Computed values

Within r²SCAN, CaCu2O4 [I41/a] is found to have a vibrational entropy S_vib at T = 50 K of 4.9 J/(mol K), a vibrational entropy S_vib at T = 100 K of 24.5 J/(mol K), a vibrational entropy S_vib at T = 200 K of 75.6 J/(mol K), a vibrational entropy S_vib at T = 298 K of 122.5 J/(mol K), a vibrational entropy S_vib at T = 600 K of 226.1 J/(mol K) and a vibrational entropy S_vib at T = 1000 K of 310.8 J/(mol K).

Within r²SCAN, Cu2CdSiSe3S [Cm] is found to have a vibrational entropy S_vib at T = 50 K of 41.6 J/(mol K), a vibrational entropy S_vib at T = 100 K of 108.0 J/(mol K), a vibrational entropy S_vib at T = 200 K of 210.4 J/(mol K), a vibrational entropy S_vib at T = 298 K of 281.6 J/(mol K), a vibrational entropy S_vib at T = 600 K of 415.2 J/(mol K) and a vibrational entropy S_vib at T = 1000 K of 515.2 J/(mol K).

Within r²SCAN+rVV10, 1T-RhTe2 is found to have a vibrational entropy S_vib at T = 50 K of 16.8 J/(mol K), a vibrational entropy S_vib at T = 100 K of 47.1 J/(mol K), a vibrational entropy S_vib at T = 200 K of 91.2 J/(mol K), a vibrational entropy S_vib at T = 298 K of 119.7 J/(mol K), a vibrational entropy S_vib at T = 600 K of 171.0 J/(mol K) and a vibrational entropy S_vib at T = 1000 K of 208.8 J/(mol K).

Mn3B4 [Immm] was studied in r²SCAN, where its vibrational entropy S_vib at T = 50 K equals 1.4 J/(mol K), its vibrational entropy S_vib at T = 100 K equals 12.6 J/(mol K), its vibrational entropy S_vib at T = 200 K equals 51.8 J/(mol K), its vibrational entropy S_vib at T = 298 K equals 92.4 J/(mol K), its vibrational entropy S_vib at T = 600 K equals 189.7 J/(mol K) and its vibrational entropy S_vib at T = 1000 K equals 272.3 J/(mol K).

Within r²SCAN, SrGaAsO [P63mc] is found to have a vibrational entropy S_vib at T = 50 K of 12.4 J/(mol K), a vibrational entropy S_vib at T = 100 K of 39.6 J/(mol K), a vibrational entropy S_vib at T = 200 K of 86.4 J/(mol K), a vibrational entropy S_vib at T = 298 K of 120.4 J/(mol K), a vibrational entropy S_vib at T = 600 K of 185.6 J/(mol K) and a vibrational entropy S_vib at T = 1000 K of 235.6 J/(mol K).

La3Gd5O12 [I212121] was studied in r²SCAN, where its vibrational entropy S_vib at T = 50 K equals 38 J/(mol K), its vibrational entropy S_vib at T = 100 K equals 134 J/(mol K), its vibrational entropy S_vib at T = 200 K equals 330 J/(mol K), its vibrational entropy S_vib at T = 298 K equals 486 J/(mol K), its vibrational entropy S_vib at T = 600 K equals 806 J/(mol K) and its vibrational entropy S_vib at T = 1000 K equals 1052 J/(mol K).

Within r²SCAN+rVV10, CdS [Pmmn] is found to have a vibrational entropy S_vib at T = 50 K of 15.4 J/(mol K), a vibrational entropy S_vib at T = 100 K of 32.2 J/(mol K), a vibrational entropy S_vib at T = 200 K of 58.2 J/(mol K), a vibrational entropy S_vib at T = 298 K of 76.0 J/(mol K), a vibrational entropy S_vib at T = 600 K of 109.6 J/(mol K) and a vibrational entropy S_vib at T = 1000 K of 134.8 J/(mol K). As measured, CdS (P63mc) has a standard entropy of 74 J/(mol K) (298 K).

AgReO4 [I41/a] was studied in r²SCAN, where its vibrational entropy S_vib at T = 50 K equals 27.6 J/(mol K), its vibrational entropy S_vib at T = 100 K equals 66.0 J/(mol K), its vibrational entropy S_vib at T = 200 K equals 124.2 J/(mol K), its vibrational entropy S_vib at T = 298 K equals 166.8 J/(mol K), its vibrational entropy S_vib at T = 600 K equals 255.6 J/(mol K) and its vibrational entropy S_vib at T = 1000 K equals 327.6 J/(mol K). Measurements on it find a standard entropy of 36.6 cal/(mol K) (298 K).

Within r²SCAN+rVV10, Cs3Ac3ThSe8 [R-3m] is found to have a vibrational entropy S_vib at T = 50 K of 140 J/(mol K), a vibrational entropy S_vib at T = 100 K of 322 J/(mol K), a vibrational entropy S_vib at T = 200 K of 556 J/(mol K), a vibrational entropy S_vib at T = 298 K of 700 J/(mol K), a vibrational entropy S_vib at T = 600 K of 960 J/(mol K) and a vibrational entropy S_vib at T = 1000 K of 1150 J/(mol K).

Within r²SCAN+rVV10, K2ZnSiSe4 [Fddd] is found to have a vibrational entropy S_vib at T = 50 K of 57.6 J/(mol K), a vibrational entropy S_vib at T = 100 K of 136.8 J/(mol K), a vibrational entropy S_vib at T = 200 K of 247.2 J/(mol K), a vibrational entropy S_vib at T = 298 K of 319.2 J/(mol K), a vibrational entropy S_vib at T = 600 K of 454.4 J/(mol K) and a vibrational entropy S_vib at T = 1000 K of 555.2 J/(mol K).

Within r²SCAN, Ca3ZnON2 [P4/mmm] is found to have a vibrational entropy S_vib at T = 50 K of 7.0 J/(mol K), a vibrational entropy S_vib at T = 100 K of 35.0 J/(mol K), a vibrational entropy S_vib at T = 200 K of 100.8 J/(mol K), a vibrational entropy S_vib at T = 298 K of 154.7 J/(mol K), a vibrational entropy S_vib at T = 600 K of 264.6 J/(mol K) and a vibrational entropy S_vib at T = 1000 K of 351.4 J/(mol K).

Within r²SCAN, YPtIn [P-62m] is found to have a vibrational entropy S_vib at T = 50 K of 18.6 J/(mol K), a vibrational entropy S_vib at T = 100 K of 52.2 J/(mol K), a vibrational entropy S_vib at T = 200 K of 97.8 J/(mol K), a vibrational entropy S_vib at T = 298 K of 126.6 J/(mol K), a vibrational entropy S_vib at T = 600 K of 178.2 J/(mol K) and a vibrational entropy S_vib at T = 1000 K of 216.3 J/(mol K).

Within r²SCAN+U, CaNi2TeO6 [R3] is found to have a vibrational entropy S_vib at T = 50 K of 7 J/(mol K), a vibrational entropy S_vib at T = 100 K of 37 J/(mol K), a vibrational entropy S_vib at T = 200 K of 111 J/(mol K), a vibrational entropy S_vib at T = 298 K of 179 J/(mol K), a vibrational entropy S_vib at T = 600 K of 328 J/(mol K) and a vibrational entropy S_vib at T = 1000 K of 449 J/(mol K).

Within r²SCAN, La3MnFeS7 [P63] is found to have a vibrational entropy S_vib at T = 50 K of 41 J/(mol K), a vibrational entropy S_vib at T = 100 K of 128 J/(mol K), a vibrational entropy S_vib at T = 200 K of 281 J/(mol K), a vibrational entropy S_vib at T = 298 K of 388 J/(mol K), a vibrational entropy S_vib at T = 600 K of 588 J/(mol K) and a vibrational entropy S_vib at T = 1000 K of 739 J/(mol K).

Within r²SCAN, Ba5LaO6 [C2/m] is found to have a vibrational entropy S_vib at T = 50 K of 47 J/(mol K), a vibrational entropy S_vib at T = 100 K of 142 J/(mol K), a vibrational entropy S_vib at T = 200 K of 298 J/(mol K), a vibrational entropy S_vib at T = 298 K of 406 J/(mol K), a vibrational entropy S_vib at T = 600 K of 607 J/(mol K) and a vibrational entropy S_vib at T = 1000 K of 758 J/(mol K).

ilmenite-type NiMnO3 was studied in r²SCAN+U, where its vibrational entropy S_vib at T = 50 K equals 2.0 J/(mol K), its vibrational entropy S_vib at T = 100 K equals 11.5 J/(mol K), its vibrational entropy S_vib at T = 200 K equals 42.0 J/(mol K), its vibrational entropy S_vib at T = 298 K equals 73.0 J/(mol K), its vibrational entropy S_vib at T = 600 K equals 145.0 J/(mol K) and its vibrational entropy S_vib at T = 1000 K equals 205.5 J/(mol K).

Na3Tl3GeI8 [R-3m] was studied in r²SCAN+rVV10, where its vibrational entropy S_vib at T = 50 K equals 225 J/(mol K), its vibrational entropy S_vib at T = 100 K equals 434 J/(mol K), its vibrational entropy S_vib at T = 200 K equals 678 J/(mol K), its vibrational entropy S_vib at T = 298 K equals 824 J/(mol K), its vibrational entropy S_vib at T = 600 K equals 1083 J/(mol K) and its vibrational entropy S_vib at T = 1000 K equals 1274 J/(mol K).

Within r²SCAN, K2MgV2O7 [P42/mnm] is found to have a vibrational entropy S_vib at T = 50 K of 32 J/(mol K), a vibrational entropy S_vib at T = 100 K of 92 J/(mol K), a vibrational entropy S_vib at T = 200 K of 199 J/(mol K), a vibrational entropy S_vib at T = 298 K of 282 J/(mol K), a vibrational entropy S_vib at T = 600 K of 458 J/(mol K) and a vibrational entropy S_vib at T = 1000 K of 601 J/(mol K).

Cu8Ga2Al [C2/m] was studied in r²SCAN, where its vibrational entropy S_vib at T = 50 K equals 28 J/(mol K), its vibrational entropy S_vib at T = 100 K equals 112 J/(mol K), its vibrational entropy S_vib at T = 200 K equals 260 J/(mol K), its vibrational entropy S_vib at T = 298 K equals 360 J/(mol K), its vibrational entropy S_vib at T = 600 K equals 544 J/(mol K) and its vibrational entropy S_vib at T = 1000 K equals 684 J/(mol K).

TlHg5Cl11 [C2/m] was studied in r²SCAN+rVV10, where its vibrational entropy S_vib at T = 50 K equals 197 J/(mol K), its vibrational entropy S_vib at T = 100 K equals 386 J/(mol K), its vibrational entropy S_vib at T = 200 K equals 632 J/(mol K), its vibrational entropy S_vib at T = 298 K equals 789 J/(mol K), its vibrational entropy S_vib at T = 600 K equals 1078 J/(mol K) and its vibrational entropy S_vib at T = 1000 K equals 1294 J/(mol K).

Ba3(VO)2(PO4)4 [P-1] was studied in r²SCAN, where its vibrational entropy S_vib at T = 50 K equals 54 J/(mol K), its vibrational entropy S_vib at T = 100 K equals 159 J/(mol K), its vibrational entropy S_vib at T = 200 K equals 356 J/(mol K), its vibrational entropy S_vib at T = 298 K equals 521 J/(mol K), its vibrational entropy S_vib at T = 600 K equals 891 J/(mol K) and its vibrational entropy S_vib at T = 1000 K equals 1204 J/(mol K).

Within r²SCAN, Ti2GeSi3 [C2221] is found to have a vibrational entropy S_vib at T = 50 K of 4.2 J/(mol K), a vibrational entropy S_vib at T = 100 K of 27.6 J/(mol K), a vibrational entropy S_vib at T = 200 K of 88.2 J/(mol K), a vibrational entropy S_vib at T = 298 K of 137.4 J/(mol K), a vibrational entropy S_vib at T = 600 K of 234.6 J/(mol K) and a vibrational entropy S_vib at T = 1000 K of 309.6 J/(mol K).

Cs4SiTe4 [P-43n] was studied in r²SCAN+rVV10, where its vibrational entropy S_vib at T = 50 K equals 133.2 J/(mol K), its vibrational entropy S_vib at T = 100 K equals 252.0 J/(mol K), its vibrational entropy S_vib at T = 200 K equals 391.5 J/(mol K), its vibrational entropy S_vib at T = 298 K equals 477.0 J/(mol K), its vibrational entropy S_vib at T = 600 K equals 631.8 J/(mol K) and its vibrational entropy S_vib at T = 1000 K equals 746.1 J/(mol K).

Within r²SCAN+U, La2MnVO6 [P21/c] is found to have a vibrational entropy S_vib at T = 50 K of 17 J/(mol K), a vibrational entropy S_vib at T = 100 K of 60 J/(mol K), a vibrational entropy S_vib at T = 200 K of 152 J/(mol K), a vibrational entropy S_vib at T = 298 K of 228 J/(mol K), a vibrational entropy S_vib at T = 600 K of 385 J/(mol K) and a vibrational entropy S_vib at T = 1000 K of 508 J/(mol K).

Ru2ZrGe [Fm-3m] was studied in r²SCAN, where its vibrational entropy S_vib at T = 50 K equals 6.4 J/(mol K), its vibrational entropy S_vib at T = 100 K equals 32.4 J/(mol K), its vibrational entropy S_vib at T = 200 K equals 83.6 J/(mol K), its vibrational entropy S_vib at T = 298 K equals 119.6 J/(mol K), its vibrational entropy S_vib at T = 600 K equals 186.8 J/(mol K) and its vibrational entropy S_vib at T = 1000 K equals 237.2 J/(mol K).

Within r²SCAN, larnite (Ca2SiO4) is found to have a vibrational entropy S_vib at T = 50 K of 5.6 J/(mol K), a vibrational entropy S_vib at T = 100 K of 28.0 J/(mol K), a vibrational entropy S_vib at T = 200 K of 81.2 J/(mol K), a vibrational entropy S_vib at T = 298 K of 127.4 J/(mol K), a vibrational entropy S_vib at T = 600 K of 227.5 J/(mol K) and a vibrational entropy S_vib at T = 1000 K of 310.8 J/(mol K). As measured, it has a standard entropy of 127.6 J/(mol K) (298.15 K, evaluated compilation).

BiCdSe2I [C2/m] was studied in r²SCAN+rVV10, where its vibrational entropy S_vib at T = 50 K equals 50.0 J/(mol K), its vibrational entropy S_vib at T = 100 K equals 110.5 J/(mol K), its vibrational entropy S_vib at T = 200 K equals 188.0 J/(mol K), its vibrational entropy S_vib at T = 298 K equals 236.0 J/(mol K), its vibrational entropy S_vib at T = 600 K equals 322.0 J/(mol K) and its vibrational entropy S_vib at T = 1000 K equals 385.5 J/(mol K).

CaSn2N2 [R-3m] was studied in r²SCAN+rVV10, where its vibrational entropy S_vib at T = 50 K equals 11.5 J/(mol K), its vibrational entropy S_vib at T = 100 K equals 38.5 J/(mol K), its vibrational entropy S_vib at T = 200 K equals 89.0 J/(mol K), its vibrational entropy S_vib at T = 298 K equals 128.5 J/(mol K), its vibrational entropy S_vib at T = 600 K equals 208.5 J/(mol K) and its vibrational entropy S_vib at T = 1000 K equals 270.5 J/(mol K).

Within r²SCAN+rVV10, C8H10Br2MnN4O2 [C2/c] is found to have a vibrational entropy S_vib at T = 50 K of 51 J/(mol K), a vibrational entropy S_vib at T = 100 K of 135 J/(mol K), a vibrational entropy S_vib at T = 200 K of 273 J/(mol K), a vibrational entropy S_vib at T = 298 K of 383 J/(mol K), a vibrational entropy S_vib at T = 600 K of 651 J/(mol K) and a vibrational entropy S_vib at T = 1000 K of 904 J/(mol K).

tetragonal Rb2TeBr6 was studied in r²SCAN+rVV10, where its vibrational entropy S_vib at T = 50 K equals 122.4 J/(mol K), its vibrational entropy S_vib at T = 100 K equals 241.2 J/(mol K), its vibrational entropy S_vib at T = 200 K equals 383.4 J/(mol K), its vibrational entropy S_vib at T = 298 K equals 470.7 J/(mol K), its vibrational entropy S_vib at T = 600 K equals 625.5 J/(mol K) and its vibrational entropy S_vib at T = 1000 K equals 740.7 J/(mol K).

Cs2PtCl4 [P4/mmm] was studied in r²SCAN+rVV10, where its vibrational entropy S_vib at T = 50 K equals 66.5 J/(mol K), its vibrational entropy S_vib at T = 100 K equals 138.6 J/(mol K), its vibrational entropy S_vib at T = 200 K equals 237.3 J/(mol K), its vibrational entropy S_vib at T = 298 K equals 301.7 J/(mol K), its vibrational entropy S_vib at T = 600 K equals 420.7 J/(mol K) and its vibrational entropy S_vib at T = 1000 K equals 508.9 J/(mol K).

MgCd4O5 [I4/m] was studied in r²SCAN, where its vibrational entropy S_vib at T = 50 K equals 20 J/(mol K), its vibrational entropy S_vib at T = 100 K equals 74 J/(mol K), its vibrational entropy S_vib at T = 200 K equals 178 J/(mol K), its vibrational entropy S_vib at T = 298 K equals 259 J/(mol K), its vibrational entropy S_vib at T = 600 K equals 420 J/(mol K) and its vibrational entropy S_vib at T = 1000 K equals 545 J/(mol K).